Reported measurements

[measured] Yb4Ru7Sb6 (Im-3m, Z = 2, single crystal, single-crystal X-ray diffraction): volume of the conventional unit cell = 645.2 Å³